DFT results

Calculations on Ra2AuTl (space group Amm2) with r2SCAN meta-GGA yield a ρ of 8.80 g/cc, a cohesive energy of 2.59 eV/atom and a D(E_F) of 0.73 per eV per atom. Calculations on alpha-PbO2 (without spin polarization) with r2SCAN meta-GGA yield a ρ of 9.66 g/cc, a cohesive energy of 3.80 eV/atom and a D(E_F) of 0.02 per eV per atom. Measurements on PbO2 (P42/mnm) find a cohesive energy of 232 kcal/mol. Measurements on PbO2 (α (columbite), Pbcn) find a density of 9.8 g/cm³ (X-ray). Calculations on tetragonal TcRuAl2 (space group No. 129) with DFT (PBEsol) yield a net magnetization of 0.00 μB/atom. Calculations on orthorhombic Ra2CdAs2 (space group No. 62) with r²SCAN+rVV10 yield a heat of formation of -1.02 eV/atom. With DFT-LDA, we obtain for a (001) film of Ti2Ag (about 12 Å thick, with hafnium in place of the outermost titanium) an average nearest-neighbor distance of 2.809 Å, a height difference Δz between the highest and lowest atoms of 10.12 Å and a substituent–host NN distance in the slab of 2.933 Å. With r2SCAN meta-GGA, we obtain for orthorhombic NiPd2Te2 (space group No. 72) a ρ of 9.36 g/cc, a formation energy ΔE_cp relative to the most competing phases of 21 meV per atom, a cohesive energy of 3.78 eV/atom and a D(E_F) of 0.50 per eV per atom. Calculations on orthorhombic RbLuMnTe3 (space group No. 63) with r²SCAN+rVV10 yield a net magnetization of 0.00 μB/atom. With DFT (PBEsol), we obtain for Hf2TiSi3 (space group P-3m1) a minimum optical phonon frequency ω_min at the Γ point (imaginary modes negative) of 112.1 1/cm, a 300 K lattice-scattering resistivity in the basal plane of 23.54 μΩ cm, a phonon-limited resistivity along the c axis at room temperature of 16.36 μΩ cm, a λ_e-ph of 0.129 and an electron mean free path at room temperature of 25.25 nm. With HSE06 hybrid DFT, we obtain for orthorhombic BiBO3 (space group No. 33) a computed minimum direct energy gap of 4.90 eV. Calculations on the (112) surface of Pd4PtSnP (space group P4/mmm) with learned potential, on a structure that it relaxed and DFT didn't yield a C adsorption energy from a machine-learned potential (structure relaxed with the same potential) of 3.32 eV, a ΔE_ads of CH3 (ML potential for both geometry optimisation and energy) of 0.47 eV and a carbon adsorption energy minus CH3 adsorption energy, relaxed and evaluated with a machine-learning interatomic potential of 2.85 eV. Calculations on Sr3(AsO4)2 (space group R-3m) with DFT (PBE) yield a ρ of 3.87 g/cc, a formation energy ΔE_cp relative to the most competing phases of 399 meV per atom and a cohesive energy of 4.62 eV/atom. Calculations on rhombohedral YOCl with r²SCAN+rVV10 yield a net magnetization of 0.00 μB/atom. With r²SCAN+rVV10, we obtain for monoclinic BaC4O4 (space group No. 12) a V/N of 14.1 A^3/atom. When BaC4O4 (I4/mcm) is measured, the volume is 13.94 Å³/atom (diffraction). Calculations on rhombohedral Na3LaBr6 (space group No. 148) with HSE06 hybrid DFT yield a computed VBM–CBM gap of 5.62 eV. Calculations on orthorhombic CeNi5As3 (space group No. 63) with r2SCAN meta-GGA yield a ρ of 8.31 g/cc, a formation energy ΔE_cp relative to the most competing phases of -25 meV per atom and a D(E_F) of 0.75 per eV per atom. With G0W0 with the Bethe-Salpeter equation (from r²SCAN), we obtain for BiCl3 (space group P63/m) (remark: estimated for the indirect exciton, with the direct one at 4.45 eV) a computed E_g^opt (G0W0+BSE) of 4.15 eV. Calculations on NaNbO2F2 (space group P21/c) with G₀W₀@r²SCAN yield a minimum direct G0W0 band gap (r2SCAN starting point) of 5.94 eV and an E_g,dir − E_g (G0W0 on r2SCAN) of 0.13 eV. With DFT (PBEsol), we obtain for tetragonal CsNi2P2 (space group No. 139) a room-temperature resistivity of 27.3 μΩ cm. With DFT (PBEsol), we obtain for B2 ScCu (space group No. 221) a V/N of 16.5 A^3/atom. Experiment gives ScCu (Pm-3m) a volume of 17.26 Å³/atom (diffraction). Calculations on Fe5Sb4 (space group P63/mmc) with r2SCAN meta-GGA yield a ρ of 7.99 g/cc, a formation energy ΔE_cp relative to the most competing phases of 128 meV per atom, a cohesive energy of 3.59 eV/atom and a D(E_F) of 0.52 per eV per atom. With rVV10, we obtain for SiSn (space group Imm2) (+2.4% biaxial strain in the (001) plane) a computed VBM–CBM gap of 0.00 eV. With r2SCAN meta-GGA, we obtain for monoclinic Zr2As (space group No. 12) a ρ of 6.98 g/cc, a formation energy ΔE_cp relative to the most competing phases of 116 meV per atom, a cohesive energy of 5.68 eV/atom and a D(E_F) of 0.54 per eV per atom. Calculations on trigonal CaMg2Sb2 (space group No. 164) ((0001) biaxial strain, ε_∥ = -1.5%, ε_⊥ = 0) with PET-OMat-S (machine-learned potential) yield a total energy per atom referenced to zero strain of 4.389 meV per atom and an average in-plane stress (σ_xx + σ_yy)/2 (tensile > 0) of -1.681 GPa. Calculations on tetragonal ZrTaGe2 (space group No. 123) with r2SCAN meta-GGA yield a C13 of 43.01 GPa, a C33 of 334.7 GPa, a C44 of 38.42 GPa, an orientationally averaged unscreened plasma frequency of 4.425 eV, a Drude plasma frequency for light polarized in the basal plane of 4.239 eV and a c-axis Drude plasma frequency of 4.777 eV.